DFT-r2SCAN run on La2GaSi in Amm2, No. 38 finished: energy above hull = 0.0 meV/atom, cohesive energy = 4.62 eV/atom, states at Fermi level = 0.50 per eV per atom, unenhanced Sommerfeld coefficient = 4.72 mJ/(mol K²), density = 5.76 g/cm³
DFT-r2SCAN run on Eu4N2HBr in R-3m finished: energy above hull = 5 meV/atom, cohesive energy = 4.02 eV/atom, states at Fermi level = 0.71 per eV per atom, unenhanced Sommerfeld coefficient = 13.44 mJ/(mol K²), density = 7.51 g/cm³
DFT-r2SCAN run on NiPt5 in C2/m, No. 12 finished: energy above hull = 2 meV/atom, cohesive energy = 5.58 eV/atom, states at Fermi level = 0.90 per eV per atom, unenhanced Sommerfeld coefficient = 12.78 mJ/(mol K²), density = 19.39 g/cm³, formation energy with spin-orbit coupling = -0.059 eV/atom
DFT-r2SCAN run on SrLaGa in Pnma, No. 62 finished: energy above hull = 8 meV/atom, cohesive energy = 3.31 eV/atom, states at Fermi level = 0.08 per eV per atom, unenhanced Sommerfeld coefficient = 0.57 mJ/(mol K²), density = 4.97 g/cm³
DFT-r2SCAN run on SrNiRhAs2 in P4/nmm finished: energy above hull = 6 meV/atom, cohesive energy = 4.33 eV/atom, states at Fermi level = 0.68 per eV per atom, unenhanced Sommerfeld coefficient = 7.95 mJ/(mol K²), density = 7.49 g/cm³
DFT-r2SCAN run on Cu2InSn in Amm2, No. 38 finished: energy above hull = 79 meV/atom, cohesive energy = 3.31 eV/atom, states at Fermi level = 0.30 per eV per atom, unenhanced Sommerfeld coefficient = 2.80 mJ/(mol K²), density = 8.42 g/cm³, formation energy with spin-orbit coupling = 0.050 eV/atom
DFT-r2SCAN run on AgZn5Al in C2/c finished: energy above hull = 82 meV/atom, cohesive energy = 1.92 eV/atom, states at Fermi level = 0.21 per eV per atom, unenhanced Sommerfeld coefficient = 3.50 mJ/(mol K²), density = 6.97 g/cm³
DFT-r2SCAN run on Ca3ZnAl3Ge2 in P-62m, No. 189 finished: energy above hull = 9 meV/atom, cohesive energy = 3.43 eV/atom, states at Fermi level = 0.30 per eV per atom, unenhanced Sommerfeld coefficient = 6.48 mJ/(mol K²), density = 3.65 g/cm³
DFT-r2SCAN run on PdSb2O6 in P321, No. 150 finished: energy above hull = 90 meV/atom, cohesive energy = 4.06 eV/atom, states at Fermi level = 0.14 per eV per atom, unenhanced Sommerfeld coefficient = 2.88 mJ/(mol K²), density = 7.11 g/cm³, formation energy with spin-orbit coupling = -1.134 eV/atom
DFT-r2SCAN run on CsCl-type IrGa finished: energy above hull = 11 meV/atom, cohesive energy = 5.41 eV/atom, states at Fermi level = 0.26 per eV per atom, unenhanced Sommerfeld coefficient = 1.20 mJ/(mol K²), density = 15.69 g/cm³, formation energy with spin-orbit coupling = -0.404 eV/atom [measured: formation enthalpy = -86.6 kJ/mol (298 K, direct synthesis calorimetry)]
DFT-r2SCAN run on AgGa5 in P4/mmm finished: energy above hull = 125 meV/atom, cohesive energy = 2.72 eV/atom, states at Fermi level = 0.37 per eV per atom, unenhanced Sommerfeld coefficient = 5.16 mJ/(mol K²), density = 7.23 g/cm³
DFT-r2SCAN run on La2Cu3GaGe4 in P-4m2, No. 115 finished: energy above hull = 24 meV/atom, cohesive energy = 4.35 eV/atom, states at Fermi level = 0.20 per eV per atom, unenhanced Sommerfeld coefficient = 4.8 mJ/(mol K²), density = 7.40 g/cm³
DFT-r2SCAN run on FePdAu in Cmcm, No. 63 finished: energy above hull = 61 meV/atom, cohesive energy = 4.11 eV/atom, states at Fermi level = 0.69 per eV per atom, unenhanced Sommerfeld coefficient = 4.86 mJ/(mol K²), density = 13.22 g/cm³, formation energy with spin-orbit coupling = -0.060 eV/atom
DFT-r2SCAN run on Nb2Mn3Pt in R-3m, No. 166 finished: energy above hull = 63 meV/atom, cohesive energy = 4.97 eV/atom, states at Fermi level = 0.92 per eV per atom, unenhanced Sommerfeld coefficient = 12.96 mJ/(mol K²), density = 9.86 g/cm³, formation energy with spin-orbit coupling = -0.275 eV/atom
DFT-r2SCAN run on Pd4Pt5In4 in I4/m, No. 87 finished: energy above hull = 48 meV/atom, cohesive energy = 4.66 eV/atom, states at Fermi level = 0.38 per eV per atom, unenhanced Sommerfeld coefficient = 11.6 mJ/(mol K²), density = 14.38 g/cm³, formation energy with spin-orbit coupling = -0.447 eV/atom
DFT-r2SCAN run on Ca4Ag3In in R-3m, No. 166 finished: energy above hull = 18 meV/atom, cohesive energy = 2.78 eV/atom, states at Fermi level = 0.44 per eV per atom, unenhanced Sommerfeld coefficient = 8.32 mJ/(mol K²), density = 4.81 g/cm³
DFT-r2SCAN run on CaPtSn2 in Cmcm, No. 63 finished: energy above hull = 7 meV/atom, cohesive energy = 4.34 eV/atom, states at Fermi level = 0.29 per eV per atom, unenhanced Sommerfeld coefficient = 2.72 mJ/(mol K²), density = 8.48 g/cm³, formation energy with spin-orbit coupling = -0.752 eV/atom
DFT-r2SCAN run on La2NiZrS5 in Cmc2_1, No. 36 finished: energy above hull = 38 meV/atom, cohesive energy = 5.67 eV/atom, states at Fermi level = 0.06 per eV per atom, unenhanced Sommerfeld coefficient = 1.17 mJ/(mol K²), density = 5.21 g/cm³
DFT-r2SCAN run on Ce2CuO2Se2 in P4_2/nmc, No. 137 finished: energy above hull = 0.0 meV/atom, cohesive energy = 5.76 eV/atom, states at Fermi level = 0.91 per eV per atom, unenhanced Sommerfeld coefficient = 15.05 mJ/(mol K²), density = 6.87 g/cm³
DFT-r2SCAN run on La3Y2NbN6 in C2/m finished: energy above hull = 62 meV/atom, cohesive energy = 6.19 eV/atom, states at Fermi level = 0.23 per eV per atom, unenhanced Sommerfeld coefficient = 6.6 mJ/(mol K²), density = 6.98 g/cm³
DFT-r2SCAN run on LaTa4O12 in Im-3m, No. 229 finished: energy above hull = 104 meV/atom, cohesive energy = 7.18 eV/atom, states at Fermi level = 0.20 per eV per atom, unenhanced Sommerfeld coefficient = 7.8 mJ/(mol K²), density = 7.16 g/cm³, formation energy with spin-orbit coupling = -3.070 eV/atom
DFT-r2SCAN run on Mg2Pd9Sn in P4/mmm finished: energy above hull = 15 meV/atom, cohesive energy = 4.10 eV/atom, states at Fermi level = 0.88 per eV per atom, unenhanced Sommerfeld coefficient = 24.8 mJ/(mol K²), density = 10.06 g/cm³, formation energy with spin-orbit coupling = -0.462 eV/atom
r2SCAN+rVV10 run on Sr6RhSb2 in P-62m, No. 189 finished: energy above hull = 57 meV/atom, cohesive energy = 3.30 eV/atom, states at Fermi level = 0.57 per eV per atom, unenhanced Sommerfeld coefficient = 12.06 mJ/(mol K²), density = 4.64 g/cm³
DFT-r2SCAN run on PrCo3Ga2 in P6/mmm, No. 191 finished: energy above hull = 164 meV/atom, states at Fermi level = 0.63 per eV per atom, unenhanced Sommerfeld coefficient = 9.00 mJ/(mol K²), density = 8.16 g/cm³, net moment without 4f moments = 0.00 μB per formula unit
DFT-r2SCAN run on bcc Fe in Im-3m, No. 229 finished: energy above hull = 0.0 meV/atom, cohesive energy = 4.67 eV/atom, states at Fermi level = 0.73 per eV per atom, unenhanced Sommerfeld coefficient = 1.72 mJ/(mol K²), density = 7.87 g/cm³ [measured: cohesive energy = 406 kJ/mol (enthalpy of atomisation), Sommerfeld coefficient = 5.02 mJ/(mol K²) (α, low-temperature heat capacity), density = 7.86 g/cm³ (α (bcc))]
DFT-r2SCAN run on CrRhZnGa in F-43m, No. 216 finished: energy above hull = 35 meV/atom, cohesive energy = 3.69 eV/atom, states at Fermi level = 0.31 per eV per atom, unenhanced Sommerfeld coefficient = 2.92 mJ/(mol K²), density = 8.79 g/cm³
DFT-r2SCAN run on Ta3Nb4Ni6 in R-3m finished: energy above hull = 2 meV/atom, cohesive energy = 6.20 eV/atom, states at Fermi level = 1.03 per eV per atom, unenhanced Sommerfeld coefficient = 31.5 mJ/(mol K²), density = 11.33 g/cm³, formation energy with spin-orbit coupling = -0.244 eV/atom
r2SCAN+rVV10 run on NaZr4S8 in R-3m, No. 166 finished: energy above hull = 1 meV/atom, cohesive energy = 5.62 eV/atom, states at Fermi level = 0.36 per eV per atom, unenhanced Sommerfeld coefficient = 11.2 mJ/(mol K²), density = 3.51 g/cm³
r2SCAN+rVV10 run on Sn2SbSe4 in Fdd2, No. 43 finished: energy above hull = 85 meV/atom, cohesive energy = 3.25 eV/atom, states at Fermi level = 0.24 per eV per atom, unenhanced Sommerfeld coefficient = 3.92 mJ/(mol K²), density = 5.70 g/cm³, formation energy with spin-orbit coupling = -0.310 eV/atom
DFT-r2SCAN run on Ta4V2Au3C3 in C2/c, No. 15 finished: energy above hull = 38 meV/atom, cohesive energy = 6.66 eV/atom, states at Fermi level = 0.59 per eV per atom, unenhanced Sommerfeld coefficient = 16.6 mJ/(mol K²), density = 14.38 g/cm³, formation energy with spin-orbit coupling = -0.482 eV/atom
DFT-r2SCAN run on PtCu2Au8 in C2/m finished: energy above hull = 40 meV/atom, cohesive energy = 3.72 eV/atom, states at Fermi level = 0.30 per eV per atom, unenhanced Sommerfeld coefficient = 7.7 mJ/(mol K²), density = 17.6 g/cm³, formation energy with spin-orbit coupling = -0.015 eV/atom
DFT-r2SCAN run on AgZn7Al4 in P-3m1, No. 164 finished: energy above hull = 33 meV/atom, cohesive energy = 2.28 eV/atom, states at Fermi level = 0.26 per eV per atom, unenhanced Sommerfeld coefficient = 7.4 mJ/(mol K²), density = 6.13 g/cm³